DFT results

formula & space group & case & experiment & method & remark & result \\
\hline
intermetallic LuCoGa$_5$ & No. 123 & uniaxial strain ∥ [110]: +1.6% & - & HSE06 hybrid DFT & - & electronic DOS in a window of about ±0.2 eV centered on the Fermi energy 0.208 states/eV per atom \\
francium palladium hydride (Fr$_3$PdH$_5$) & No. 127 & - & - & r2SCAN meta-GGA & - & ΔH$_f$ -0.3 eV/atom \\
Rb$_3$PuP$_2$O$_8$ & No. 12 & - & - & r2SCAN meta-GGA & - & E above hull 0.0 meV per atom; energy of cohesion 5.19 eV/atom; ρ$_{calc}$ 4.86 g/cm^3; ΔH$_f$ (incl. SOC) -2.687 eV/atom \\
calcium platinum antimonide (Ca$_5$Pt$_2$Sb) & No. 140 & - & - & r2SCAN meta-GGA & - & Ca 3d projected DOS at the Fermi level (states/eV per Ca atom) 0.37; Pt 5d projected DOS at the Fermi level (states/eV per Pt atom) 0.15; Sb 5s projected DOS at the Fermi level (states/eV per Sb atom) 0.018; Sb 5p projected DOS at the Fermi level (states/eV per Sb atom) 0.43 \\
intermetallic MoIr & No. 123 & - & - & r2SCAN meta-GGA & - & shortest Ir–Ir bond length 2.75 angstrom; shortest Mo–Mo bond length 2.75 angstrom \\
cesium niobium tungsten oxide (CsNbWO$_6$) & No. 74 & - & - & r2SCAN meta-GGA & - & number of electrons in occupied 5p states per Cs atom 6.0; mean energy of the filled cesium 5p states measured from the valence band edge -6.21 eV; number of electrons in occupied 4d states per Nb atom 2.5; mean energy of the filled niobium 4d states measured from the valence band edge -3.32 eV; number of electrons in occupied 5d states per W atom 3.0; mean energy of the filled tungsten 5d states measured from the valence band edge -4.14 eV \\
potassium sodium bismuth arsenide (K$_4$Na$_2$BiAs) & No. 187 & - & - & r2SCAN+rVV10 & - & conduction-band effective mass 0.13 m_e \\
Na$_2$IrO$_6$H$_6$ & No. 2 & - & - & r2SCAN+rVV10 & - & volume per atom 9 A^3/atom \\
TlSO2Cl & P21 & - & - & r2SCAN+rVV10 & - & E above hull 71 meV per atom; energy of cohesion 3.59 eV/atom; ρ$_{calc}$ 4.40 g/cm^3; ΔH$_f$ (incl. SOC) -1.064 eV/atom \\
magnesium molybdenum oxide (MgMoO$_4$) & No. 63 & - & - & r2SCAN meta-GGA & - & E above hull 8 meV per atom; energy of cohesion 5.60 eV/atom; ρ$_{calc}$ 3.90 g/cm^3 \\
calcium sulfide (CaS$_2$) & No. 63 & - & - & DFT (PBEsol) & - & frequency of the lowest Γ-point optical mode (negative values denote imaginary frequencies) -68.83 cm^-1 \\
SnLa$_4$Te$_2$S & No. 74 & - & - & r2SCAN+rVV10 & - & bulk resistivity times mean free path along the axis where the product is largest 32.6 ×10⁻¹⁶ Ω m² \\
ZrS2 on Mo0.5W0.5Se2 & - & - & - & r2SCAN+rVV10 with HSE06 band edges & this method failed a lab check: barrier for holes & ΔE$_v$ (Mo$_{0.5}$W$_{0.5}$Se$_2$ relative to ZrS$_2$) 1.483 eV \\
Ba3Sc2HfO8 & P4/mmm & - & - & HSE06 hybrid DFT & - & calculated band gap 3.2 eV \\
TlFeP$_2$O$_8$ & No. 12 & - & - & r2SCAN with spin–orbit coupling & - & magnetocrystalline anisotropy constant 0.17 MJ/m³ \\
BaNiF4 & Cmc21 & - & volume = 14.59 Å³/atom (296 K, diffraction) & r2SCAN+U & - & volume per atom 15 A^3/atom \\
amorphous Hf45Ta26Zr16La13 oxide & - & - & - & r2SCAN+rVV10 & a learned potential made the glass & volumetric mass density 8.056 g/cm^3; modulus of elasticity in tension 123.715 GPa; avg. CN of cations 6.379; average distance between bonded atoms 2.144 angstrom; per-atom formation energy -3.542 eV/atom \\
cubic GaN(100) covered by orthorhombic KAs(001) & - & - & - & r2SCAN+rVV10 & - & work of separation per unit area 1.53 J m-2; minimum interfacial distance 2.47 angstrom; interface dipole (ID) -3.14 eV \\
Nb$_3$ZrC$_2$N$_2$ & No. 156 & - & - & HSE06 hybrid DFT & - & volume per atom 11 A^3/atom \\
cobalt palladium phosphide (Co$_2$Pd$_4$P) & No. 123 & (113) facet & - & r2SCAN meta-GGA & - & work function 4.8 eV \\
Cs3BiO3 & P213 & (110) surface, ending in O over CsO2 & - & r2SCAN+rVV10 & - & surface energy per unit area 0.3 J m-2 \\
I4/mmm Hf3Te2(001) on P63/mmc Ru(10-11) & - & - & - & r2SCAN+rVV10 & - & work of separation per unit area 1.70 J m-2; minimum interfacial distance 2.56 angstrom; interfacial contact potential -0.948 eV \\
Zn$_2$SSe & No. 160 & external pressure of 1.5 GPa & - & GLLB-SC & - & conduction-band effective mass 0.16 m_e \\
scandium gallium nitride (Sc$_3$GaN$_4$) & No. 65 & under biaxial strain of -1.5% in the (010) plane & - & PET-OMAD-S (machine-learned potential) & - & frequency of the lowest Γ-point optical mode (negative values denote imaginary frequencies) 68.72 cm^-1 \\
Lu$_3$As$_2$Bi & No. 164 & - & - & HSE06 hybrid DFT & - & frequency of the lowest Γ-point optical mode (negative values denote imaginary frequencies) 69.26 cm^-1 \\
LaFeSn2 & P-1 & - & - & r2SCAN meta-GGA & - & C$_{24}$ -4.3 GPa; C$_{25}$ -0.6 GPa; C$_{26}$ -1.2 GPa; C$_{34}$ -8.3 GPa; C$_{35}$ -1.2 GPa; C$_{36}$ -0.6 GPa \\
UCs$_2$OI$_5$ & No. 107 & - & - & r2SCAN+U & - & net spin moment 0.0 μB/atom \\
intermetallic RuCu$_2$Zn$_8$ & No. 12 & - & - & r2SCAN meta-GGA & - & elastic shear modulus 44.3 GPa; modulus of elasticity in tension 119 GPa; Poisson's ratio σ 0.34; ρ$_{calc}$ 8.56 g/cm^3; bulk modulus 127 GPa; A$_U$ 3.5 \\
intermetallic Sr$_3$CaPt & No. 8 & - & - & r2SCAN, with independent particles & - & Im(ñ) of the film at 193 nm 1.05; thin-film refractive index (n) at λ = 193 nm 0.96; film thickness required to reach an optical density of 3 at 193 nm 106 nm \\
tetragonal Heusler FeRh$_2$Sb & - & - & - & PBEsol+DMFT & - & maximum long-time d-shell magnetic moment in the paramagnetic phase 2.693 Bohr magnetons; instantaneous d-shell moment (maximum over sites) 2.847 Bohr magnetons \\
Ca2Ir2In & C2/c & - & - & r2SCAN meta-GGA & - & Ca-site V$_{zz}$ 3.13 ×10²¹ V/m²; η$_Q$(Ca) 0.66; magnitude of e²qQ/h at the Ca site 3.09 MHz; highest Ca NQR frequency 0.631 MHz; In-site V$_{zz}$ -17.1 ×10²¹ V/m²; η$_Q$(In) 0.56 \\
TlAs$_3$O$_8$ & No. 147 & - & - & r2SCAN shifted to the HSE06 gap & - & zero-frequency electronic refractive index 1.85; electronic contribution to the dielectric constant 3.41; 589 nm refractive index 1.88; static electronic birefringence 0.038; birefringence at 589 nm 0.043; Abbe no. 32 \\